DFT results

When AcI2Br [Cmcm, No. 63] is calculated with r2SCAN+rVV10 shifted to the HSE06 gap, the static index of refraction (electronic only) is 2.09, the electronic part of the relative permittivity (εel) is 4.37, the 589 nm refractive index is 2.16, the Δn (long-wavelength limit) is 0.103, the 589 nm birefringence is 0.121 and the Abbe number is 22.
When Mg5Ga2 [Ibam, No. 72] is calculated with r²SCAN, the ρ (I ∥ a) at 300 K is 18 μΩ cm, the resistivity ρb at T = 300 K is 16 μΩ cm and the resistivity parallel to c at 300 K is 17 μΩ cm.
When Mg3Ir5B2 [P4/mbm, No. 127] is calculated with r²SCAN, the wavelength of the dip in reflectivity is 530 nm and the dip reflectivity R_dip is 39 %.
We ran GGA-PBEsol on ordered Ba0.5Sr1.5MgSbAs [Cm, No. 8] and found that its harmonic mean of the directional hole effective masses is 0.367 mₑ, its Voigt–Reuss–Hill shear modulus is 22.40 GPa, its Hill-averaged Young's modulus is 56.18 GPa, its highest Gamma-point phonon wavenumber of the calculated cell is 254.0 cm^-1, its mixing enthalpy with respect to Cm BaSr3Mg2Sb4 and Cm BaSr3Mg2As4 is -5.466 meV per atom and its isotropic Poisson ratio (VRH) is 0.254.
When La4MgIn [C2/m, No. 12] is calculated with r²SCAN, the second-order elastic constant C11 is 40.9 GPa, the second-order elastic constant C12 is 32.2 GPa, the second-order elastic constant C13 is 9.1 GPa, the second-order elastic constant C22 is 44.3 GPa, the second-order elastic constant C23 is 36.8 GPa and the second-order elastic constant C33 is 50.9 GPa.
We ran HSE on C at the N position paired with C at the N position (CN–CN) in sinoite (Si2N2O) and found that its complex binding energy (energy cost of separating the pair) for C_N^{•} + C_N^{•} -> (C_N-C_N)^{••} is 0.94 eV, its complex binding energy (energy cost of separating the pair) for C_N^{×} + C_N^{×} -> (C_N-C_N)^{×} is -0.02 eV, its complex binding energy (energy cost of separating the pair) for C_N′ + C_N^{×} -> (C_N-C_N)′ is 0.18 eV and its complex binding energy (energy cost of separating the pair) for C_N′ + C_N′ -> (C_N-C_N)′′ is -0.83 eV.
We ran r²SCAN on La2ZnSi3 [Fmmm, No. 69] and found that its L* (CIELAB colour) is 73, its a* coordinate in CIELAB color space is -2, its CIELAB yellow-blue coordinate b* is 7 and its CIE 1976 a,b chroma is 7.
When Ca2Co2GeN [Immm] is calculated with r²SCAN, the shear modulus G is 41.5 GPa, the elastic modulus (E) is 107 GPa, the Poisson ratio is 0.29, the crystal density is 4.57 g/cm^3, the bulk modulus (K) is 77.5 GPa and the elastic anisotropy index Aᵁ is 2.2.
We ran r²SCAN on Ag3P2O7 [Imma, No. 74] and found that its ΘCW is -149 K.
We ran r2SCAN+U on Sr3V(BO3)3 [R-3, No. 148] and found that its T_MFA is 6.4 K, its ΘCW is 6.4 K, its energy span of the magnon dispersion is 3.3 meV, its magnon stiffness is 0.72 meV Å² and its micromagnetic exchange constant is 0.00 pJ/m.
When Cr3Si-type Nb3Rh is calculated with r²SCAN, the V/N is 17 Å³ per atom. In the lab, it shows a volume of 16.73 Å³/atom (diffraction).
When PbBrI [R-3m, No. 166] is calculated with HISS, the calculated minimum direct band gap is 3.179 eV.